Computed values

CrLiGe₂O₆ in C2/c, #15
functional: r2SCAN+U
net moment: 0.3 μB per atom

CuYS₂ in Pnma, #62, S-site vacancy, site 4c at 0.3 0.25 0.26
functional: r2SCAN with HSE06 band edges
remark: further charges may be stable
transition level above valence band (+2/0): 1.31 eV
transition level below conduction band (+2/0): 1.36 eV

Ga4SnO8 in C2/m
functional: derived from HSE06 and from an estimate of the branch point (r2SCAN)
shifted height of the branch point above the conduction-band bottom: -0.387 eV

Mn₂Ba₄O₇ in Cmce, #64
functional: r2SCAN+U
elastic constant (C44): 53.4 GPa
elastic constant (C55): 41.2 GPa
elastic constant (C66): 39.2 GPa

Al₃W/a-SiO₂
functional: r²SCAN
remark: a learned potential made the glass
effective work function: 4.00 eV
work function of the parted electrode: 4.24 eV
unrelaxed work of separation: 0.612 J/m²

Cu2ZnSnS4 in I-4, +1.2% biaxial strain in the (001) plane
functional: r²SCAN
lowest optical phonon at the zone centre (negative if imaginary): 76.38 cm⁻¹
mean lattice thermal conductivity at 300 K: 8.363 W/(m K)
lattice thermal conductivity across the c axis at 300 K: 8.384 W/(m K)
lattice thermal conductivity along the c axis at 300 K: 8.321 W/(m K)
mean lattice thermal conductivity at 300 K with a single isotope of each element: 8.437 W/(m K)
expt.: unstrained Cu2ZnSnS4 (I-4): thermal conductivity 5.1 W/(m K) (single crystal, 295 K, 3-omega method)

rhombohedral SbI3 in R-3
functional: r2SCAN+rVV10
mean Bader charge (Sb): 1.05 e
mean Bader charge (I): -0.35 e

Ba4WN4Cl2 in P21/m
functional: r2SCAN+rVV10
elastic constant (C44): 9.4 GPa
elastic constant (C55): 14.5 GPa
elastic constant (C66): 15.6 GPa
elastic constant (C15): -6.3 GPa
elastic constant (C25): -5.3 GPa
elastic constant (C35): -12.7 GPa

CuLi₅Se₃ in C2/c, #15
functional: r²SCAN
electron mass (at 4° from c): 0.21 m_e
electron mass (along b): 0.32 m_e
electron mass (at 4° from the normal to the bc plane): 0.35 m_e

C₁₂H₁₆Cl₂CuN₄O₈ in P-1, #2
functional: r²SCAN
net moment: 0.0 μB per atom

FeNi4Pt in Amm2
functional: EAM (force field)
elastic Debye temperature: 353.5 K

Ir₄RhY₂Ge₃ in P-4m2, #115
functional: r²SCAN
interband ε2 (0.5 eV): 62
interband ε2 (0.75 eV): 34
interband ε2 (1 eV): 27
interband ε2 (1.25 eV): 29
interband ε2 (1.5 eV): 27
interband ε2 (2 eV): 19

Sc1.958Al0.042O3 in Ia-3, random alloy
functional: r²SCAN
mixing energy: 6.3 meV/atom
interaction parameter: 0.768 eV per shared site
density: 3.85 g/cm³
volume above Vegard's law: 0.0 %

Rb2AgYF6 in Fm-3m
functional: PET-MAD-S 1.6 (machine-learned potential)
energy of formation: -3.2 eV per atom

Zn₂CdMgTe₄ in R3m, #160
functional: MACE-MPA-0 (machine-learned potential)
lowest optical phonon at the zone centre (negative if imaginary): 25.87 cm⁻¹

Mn₇SiO₁₂ in I4₁/acd, #142
functional: r2SCAN+U
rms displacement along one axis at 0 K (Mn): 0.039 Å
rms displacement along one axis at 0 K (Si): 0.039 Å
rms displacement along one axis at 0 K (O): 0.055 Å

Mn₂PbSrCl₈ in I-4m2, #119
functional: HSE
calculated band gap: 4.7 eV

InBiO₄ in P2/c, #13, at 600 K
functional: r²SCAN
lattice thermal conductivity (a): 5.7 W/(m K)
lattice thermal conductivity (b): 4.3 W/(m K)
lattice thermal conductivity (c): 6.0 W/(m K)

V₃AsTe₃ in P6₃/m, #176, at 600 K
functional: r²SCAN
cubic forces at classical thermal displacements percent of harmonic: 25
four phonon percent of heat carrying phonons scattering: 6
tunnelling percent of conductivity: 7

Zn₂Ca₂As₃ in C2/m, #12
functional: r²SCAN
elastic constant (C44): 44.7 GPa
elastic constant (C55): 39.9 GPa
elastic constant (C66): 25.4 GPa
elastic constant (C15): -5.7 GPa
elastic constant (C25): 2.8 GPa
elastic constant (C35): -9.8 GPa

MgAl2SnN4 in Pc, C on N's site
functional: r2SCAN+rVV10, against HSE06's band edges
defect's donor level, below the conduction-band bottom: 2.84 eV
dopant acceptor level above the valence-band top: 2.06 eV
defect's deepest level, from the nearer band edge: 1.46 eV

RuAsSe in P2₁, #4, C incorporated on the As sublattice (site 1 of 2), 1 in 12
functional: r2SCAN+D3(BJ)-ATM
remark: doubtful: it includes the strain energy of another functional's geometry
substitution energy: 3.9 eV

Cr₂AgYO₈ in I-4, #82
functional: r²SCAN
calculated least direct gap: 1.63 eV

GaMg₂PN₄ in Pc, #7
functional: HSE
calculated band gap: 4.8 eV

Gd₃O₄Cl in Cmcm, #63
functional: r²SCAN
electrons per atom (filled shells, Gd 5d): 1.2
band centre from the valence band top (filled shells, Gd 5d): -2.07 eV
electrons per atom (filled shells, Gd 4f): 7.1
band centre from the valence band top (filled shells, Gd 4f): -2.03 eV
electrons per atom (filled shells, O 2p): 4.9
band centre from the valence band top (filled shells, O 2p): -1.50 eV

chromium disilicide in I4/mmm, #139
functional: r²SCAN
field gradient Vzz (Cr): -4.48 ×10²¹ V/m²
field gradient's asymmetry (Cr): 0.00
quadrupole coupling size (Cr): 16.2 MHz
highest NQR line (Cr): 8.12 MHz
field gradient Vzz (Si): -1.54 ×10²¹ V/m²
field gradient's asymmetry (Si): 0.00

Rh₂SrSiGe in Fmm2, #42, I4mm order
functional: GGA-PBEsol
density of states within about 0.4 eV of the Fermi level: 0.349 states/eV per atom

ordered GeS₀.₆Se₀.₄ in C2/m, #12
functional: GGA-PBEsol
bulk modulus: 69 GPa

CoMg₁₄CuO₁₆ in Pmmm, #47
functional: HSE
calculated band gap: 3.0 eV

ZnCs₂SiTe₄ in I-42m, #121
functional: GGA-PBEsol
lowest optical phonon at the zone centre (negative if imaginary): 36.44 cm⁻¹
mean electronic relative permittivity: 6.668
long-wavelength refractive index (mean over directions): 2.582

luzonite-type In₀.₂₅Ga₀.₇₅P, Mg incorporated on the In sublattice, in the growth that favours it most
functional: r2SCAN with HSE06 band edges
formation energy with Fermi level at valence band top (charge 0): 1.30 eV
formation energy with Fermi level at valence band top (charge -1): 1.36 eV

Mg4RhIn3 in P4/mmm
functional: r²SCAN
mean Bader charge (Mg): 1.49 e
mean Bader charge (Rh): -2.23 e
mean Bader charge (In): -1.25 e